In the lab, PbWO4 (I41/a) shows a linear thermal expansion coefficient of 26.8 10⁻⁶/K (PbWO4-I, scheelite type, along c, 300 to 450 K), a heat capacity of 119.9 J/(mol K) (298 K) and a standard entropy of 167.4 J/(mol K) (298 K).
Q: What does PET-OMAD-S (machine-learned potential) give for scheelite-type PbWO₄ (space group I4₁/a)?
A: The mean linear thermal expansion coefficient at 300 K is 15.28 10⁻⁶/K, the mean Grüneisen parameter at 300 K is 1.431, the heat capacity at constant pressure at 300 K is 121.08 J/(mol K) and the entropy at 298.15 K is 168.90 J/(mol K).

When KF (Fm-3m) is measured, the linear thermal expansion coefficient is 34.8 10⁻⁶/K (300 K), the Grüneisen parameter is 1.45 (298.15 K, thermodynamic), the heat capacity is 49 J/(mol K) (300 K) and the standard entropy is 66.57 J/(mol K) (298 K).
Q: What does PBE give for rock-salt KF?
A: The mean linear thermal expansion coefficient at 300 K is 36.60 10⁻⁶/K, the mean Grüneisen parameter at 300 K is 1.616, the heat capacity at constant pressure at 300 K is 50.06 J/(mol K) and the entropy at 298.15 K is 69.32 J/(mol K).

When PbSe (Fm-3m) is measured, the linear thermal expansion coefficient is 19.4 10⁻⁶/K (cubic, 300 K), the Grüneisen parameter is 2 (powder, 298 K, thermodynamic), the heat capacity is 50.6 J/(mol K) (single crystal, 298.15 K, evaluated from fit to measured data) and the standard entropy is 24.2 cal/(mol K) (298 K).
Task: estimate the PET-OMAD-S (machine-learned potential) result for rock-salt PbSe.
Answer: mean linear thermal expansion coefficient at 300 K 22.06 10⁻⁶/K, mean Grüneisen parameter at 300 K 2.199, heat capacity at constant pressure at 300 K 51.36 J/(mol K) and entropy at 298.15 K 105.36 J/(mol K)

Task: estimate the LDA result for Na₂IBr (space group P4/mmm).
Answer: mean linear thermal expansion coefficient at 300 K 37.98 10⁻⁶/K, mean Grüneisen parameter at 300 K 1.832, heat capacity at constant pressure at 300 K 103.32 J/(mol K) and entropy at 298.15 K 181.40 J/(mol K)

As measured, AgCl (Fm-3m) has a linear thermal expansion coefficient of 30.01 10⁻⁶/K (298 K), a Grüneisen parameter of 2.08 (rock salt, 300 K), a heat capacity of 50.8 J/(mol K) (273 K) and a standard entropy of 22.97 cal/(mol K) (298 K, low-temperature calorimetry).
Task: estimate the PBEsol result for NaCl-type AgCl.
Answer: mean linear thermal expansion coefficient at 300 K 27.17 10⁻⁶/K, mean Grüneisen parameter at 300 K 2.320, heat capacity at constant pressure at 300 K 51.46 J/(mol K) and entropy at 298.15 K 95.14 J/(mol K)

Q: What does PBEsol give for potassium sodium magnesium antimonide (KNa₃Mg₄Sb₄) (space group I4mm)?
A: The mean linear thermal expansion coefficient at 300 K is 23.75 10⁻⁶/K, the mean Grüneisen parameter at 300 K is 1.399, the heat capacity at constant pressure at 300 K is 294.8 J/(mol K) and the entropy at 298.15 K is 465.1 J/(mol K).

Task: estimate the PBEsol result for B2 LuMg (space group Pm3̄m).
Answer: mean linear thermal expansion coefficient at 300 K 14.34 10⁻⁶/K, mean Grüneisen parameter at 300 K 1.245, heat capacity at constant pressure at 300 K 49.76 J/(mol K) and entropy at 298.15 K 80.54 J/(mol K)

When InSb (F-43m) is measured, the linear thermal expansion coefficient is 4.9 10⁻⁶/K (293 to 333 K), the Grüneisen parameter is 0.8, the heat capacity is 49.5 J/(mol K) (298.15 K) and the standard entropy is 86.2 J/(mol K) (298.15 K).
Q: What does PET-OMAD-S (machine-learned potential) give for indium antimonide (InSb)?
A: The mean linear thermal expansion coefficient at 300 K is 0.430 10⁻⁶/K, the mean Grüneisen parameter at 300 K is 0.051, the heat capacity at constant pressure at 300 K is 48.34 J/(mol K) and the entropy at 298.15 K is 87.62 J/(mol K).